Computed values

* KSnTaS5 (P1): r²SCAN ε∞ 5.91
* Ca2H2(CN2) (P-3m1): r²SCAN ε∞ 3.38
* KSc2F7 (Cmmm): r²SCAN ε∞ 2.29, lowest optical phonon frequency at Γ 84 cm^-1, highest zone-centre vibrational frequency including the LO shift 651 cm^-1, mean wavenumber of the polar vibrational modes 134 cm^-1
* alpha-ZrNCl (Pmmn): r²SCAN ε∞ 5.00; vs observed: ZrNCl (R-3m): electronic permittivity = 5 (in the basal plane, optical reflectivity)